Calculated properties

Rb5PBr2 [P4/mmm]
functional: PBE0
theoretical direct band gap: 1.735 eV

monoclinic perovskite BiMnO<sub>3</sub> [C2/c]
functional: r2SCAN
mass per unit volume: 8.50 g/cm^3
cohesive energy E<sub>c</sub>: 4.48 eV atom⁻¹
N(E<sub>F</sub>): 0.04 per eV per atom
observed: BiMnO3 (perovskite): density = 8.43 g/cm³ (from unit-cell volume)

WMoSe<sub>2</sub>S<sub>2</sub> [P-6m2]
functional: HSE06
theoretical smallest direct gap: 1.47 eV
observed: WMoSe2S2 (alloy, P63/mmc): optical gap = 1.74 eV (nanostructure, UV-Vis absorbance)

hcp Cd
functional: LDA
remark: doubtful
mean Fermi speed: 13.03 10⁵ m/s

SrCaPb [Pnma]
functional: HSE06 with spin-orbit coupling
difference between the minimum direct gap and the fundamental gap (HSE06+SOC): 0.01 eV

TiAl<sub>3</sub> [Cmmm], fixed CuAl<sub>3</sub> cell
functional: PBEsol
theoretical electronic band gap: 0.00 eV
observed: unstrained TiAl3 (phase not stated): band gap = 0 eV (metallic, no gap)

NaFeAs [P4/nmm], transition: Néel
functional: r²SCAN linear response, mean field
molecular-field Néel point from a linear-response calculation: 337 K

Sb<sub>2</sub>SeBr [R-3m]
functional: r²SCAN+rVV10
mass per unit volume: 5.35 g/cm^3
energy relative to competing phases: 53 meV atom⁻¹
cohesive energy E<sub>c</sub>: 2.76 eV atom⁻¹